DFT results

r²SCAN run on Ag2CuSnS4 (I-4) finished: optical absorption per unit volume of a small spherical particle in water between 400 and 700 nm = 7.3 μm²/μm³, optical absorption per unit volume of a small spherical particle in water between 700 and 1350 nm = 15 μm²/μm³
PET-OMAD-S (machine-learned potential) run on Hg4Cd3Se2Te5 (R3m) (remark: without LO-TO splitting) finished: highest-frequency Γ mode without LO–TO splitting = 179 cm^-1
r²SCAN run on MgRh4CuGa2 (P4/mmm) finished: ⟨V_Bader⟩(Mg) = 4.8 Å3, ⟨V_Bader⟩(Rh) = 17.4 Å3, ⟨V_Bader⟩(Cu) = 10.4 Å3, ⟨V_Bader⟩(Ga) = 11.5 Å3
r²SCAN run on BaAgZn2 (Pmmn) finished: wavelength of the dip in reflectivity = 420 nm, reflectivity at the dip = 38 %
HSE06+SOC run on Si0.625Ge0.34375Sn0.03125/Si0.25Ge0.75 on Si0.25Ge0.75(001) finished: conduction band offset (second layer relative to the first layer) = 0.324 eV, valence band offset (first layer relative to the second layer) = -0.201 eV, calculated band gap of the first layer = 0.802 eV, calculated band gap of the second layer = 0.925 eV
r²SCAN run on Li3Sb (Pm-3n) finished: volume = 17.9 Å^3/atom; vs expt.: Li3Sb (Fm-3m): volume = 17.75 Å³/atom (diffraction)
PET-OMAD-S (machine-learned potential) run on Ta5Ge (Cmmm) finished: wavenumber of the lowest-lying optical phonon at the Brillouin zone centre (negative if imaginary) = 64.13 cm^-1
r²SCAN run on La2Cu3ZnGa4 (P-4m2) finished: optical absorption per unit volume of a small spherical particle in water between 400 and 700 nm = 20 μm²/μm³, optical absorption per unit volume of a small spherical particle in water between 700 and 1350 nm = 6.2 μm²/μm³
r2SCAN+rVV10 run on LiFeTi2O6 (R3) (remark: not the ground state) finished: electron effective mass = 3.36 m_e
r2SCAN+U run on Fe4Ti2O9 (P1) finished: density = 4.90 g/cm³, E_compound − E_competing phases = 7 meV per atom
r2SCAN+rVV10 run on amorphous ZrO2-doped TiO2 (20 mol% ZrO2) (remark: a learned potential made the glass) finished: density = 4.29 g/cm³
r²SCAN run on Tl2AgPu3O12 (C2/m) finished: hole effective density of states (Nv) at room temperature = 2.2e+20 cm^-3, splitting between the top valence band and the next same-spin band = 0.41 eV, ΔE to VB top of opposite spin = 0.03 eV
r2SCAN+U run on La5Mo4O16 (P1) finished: maximum local moment m_max = 1.65 Bohr magnetons, saturation magnetic polarisation Js = 0.10 T, energy of the lowest non-ferromagnetic order relative to the ferromagnetic state = -15 meV per magnetic atom
r2SCAN+rVV10 run on Sr4Ge2Bi5 (P2/m) finished: Vzz(Ge) = -9.30 ×10²¹ V/m², ηQ(Ge) = 0.26, modulus of the germanium nuclear quadrupole coupling e²Qq/h = 44.1 MHz, highest nuclear quadrupole resonance frequency of germanium = 7.31 MHz
r2SCAN+U run on perovskite TmCrO3 (remark: 4f levels left out) finished: energy above the convex hull = 0.0 meV per atom, density = 8.40 g/cm³, total magnetic moment μ_tot excluding 4f electrons = 0.00 μB per formula unit
r²SCAN run on La6Cu5Sb8 (120) (P222_1) finished: WF = 3.92 eV
r²SCAN run on ScRu2Sn2 (Pmmn) finished: 5p-projected electron count per Sn site in the occupied bands = 2.6, occupied Sn 5p band centre relative to EF = -3.24 eV
r2SCAN+DMFT at 600 K with a fixed double counting, paramagnetic run on ScMn6AlGe5 (P-6m2), double counting: fixed, kelvin: 600 finished: DMFT bandgap Eg in the PM phase = 0.0 eV
HISS run on Kr (Fm-3m), external pressure of 8 GPa finished: calculated Eg (direct) = 9.900 eV, harmonic average of the effective mass of holes over crystal directions = 0.914 m_e; vs expt.: Kr (solid, Fm-3m) at ambient pressure: band gap = 11.6 eV (single crystal)
r2SCAN+U+rVV10 run on KCr2Cl6 (P-31m) finished: energy separation between the spin-up and spin-down valence band maxima = 2.79 eV, opposite-spin conduction band edge above the CBM = 2.16 eV
r2SCAN+rVV10 run on cubic Nb3Sn(110)/monoclinic HfS3(001) stack finished: d_min (film–substrate) = 2.43 Å, interface dipole barrier = -0.954 eV
r²SCAN run on ordered YGe0.5Si0.5 (Pmc2_1) finished: Im ε_inter at ħω = 0.5 eV = 12, Im ε_inter at ħω = 0.75 eV = 23, Im ε_inter at ħω = 1 eV = 24, Im ε_inter at ħω = 1.25 eV = 14, Im ε_inter at ħω = 1.5 eV = 12, Im ε_inter at ħω = 2 eV = 13
PBEsol run on Mg3S2Se (Cc) finished: calculated E_gap = 2.93 eV
r2SCAN+SOC run on Hf4Co (I4/m) finished: local orbital moment on Hf for spin quantisation along the c axis = -0.004 Bohr magnetons, local orbital moment on Co for spin quantisation along the c axis = 0.073 Bohr magnetons
r²SCAN run on Sr3AuIn3Ge2 (P-62m) finished: CIELAB lightness L* = 82, a* value = 1, CIE 1976 b* coordinate = 5, CIELAB chroma C* = 5
r2SCAN+rVV10 run on Rb3Na (P63/mmc) finished: bulk modulus K = 3 GPa
PBEsol run on Mg2ZrIr3 (110) (Cmmm) finished: WF = 4.06 eV
r²SCAN run on SrZnPdF6 (P312) finished: saturation magnetic polarisation Js = 0.17 T
r²SCAN run on Rb2KCaF5 (P4/mmm) finished: energy above the convex hull = 36 meV per atom, crystal binding energy relative to isolated atoms = 4.30 eV per atom, density = 3.15 g/cm³
r²SCAN run on Hf3Ru3GeAs2 (P-62m) finished: bare Drude plasma energy = 3.48 eV, minimum principal-axis bare plasma energy ħω_p,min = 2.40 eV, lowest plasmon energy ħω_pl = 21.09 eV, solar absorptance of an opaque sample = 48 %, T_lum (film thickness 10 nm) = 20 %, width of the hyperbolic region = 0.00 eV
r²SCAN run on Sr5Ta4O15 (P-3m1) (remark: has imaginary modes) finished: high-frequency relative permittivity = 4.21, optical index n = 2.05, optical birefringence = 0.096, below-gap reflectance = 0.119, electronic polarizability = 39.5 Å³ per formula unit, highest polar LO phonon frequency = 901 cm^-1
r2SCAN+rVV10 run on RbAuBr3 (C2/m) finished: energy above the convex hull = 0.0 meV per atom, crystal binding energy relative to isolated atoms = 2.78 eV per atom, density = 5.35 g/cm³, DFT+SOC formation energy = -0.955 eV per atom